Simulation summary

Task: estimate the r2SCAN result for CaO$_{2}$ (calcium dioxide) in C2/c.
Answer: a-axis lattice constant 7.102 angstrom, unit-cell edge length b 3.568 angstrom, unit cell dimension c 6.706 angstrom, ρ 3.214 g cm⁻³, mean NN distance 1.800 angstrom and conventional unit cell angle β 118.8 °
When CaO2 (I4/mmm) is measured, the density is 3.23 g/cm³.

Task: estimate the r2SCAN result for MgHg2Zn2Te5 in R3m (R3m order with 43% unlike pairs).
Answer: a-axis lattice constant 4.499 angstrom, unit cell dimension c 55.31 angstrom, ρ 6.136 g cm⁻³ and mean NN distance 2.722 angstrom

Task: estimate the BEEF-vdW result for tetragonal thallium monosulfide in I4/mcm.
Answer: a-axis lattice constant 8.069 angstrom and unit cell dimension c 7.044 angstrom
As measured, it has a = 7.77, c = 6.79 Å (TlSe type, normal conditions).

Q: What does PBEsol give for EuSe$_{2}$ (europium diselenide) in I4/mcm?
A: The a-axis lattice constant is 6.244 angstrom and the unit cell dimension c is 7.519 angstrom.
Experimentally, it has a = 6.396, c = 7.859 Å (tetragonal, single crystal, 273 K, single-crystal X-ray diffraction).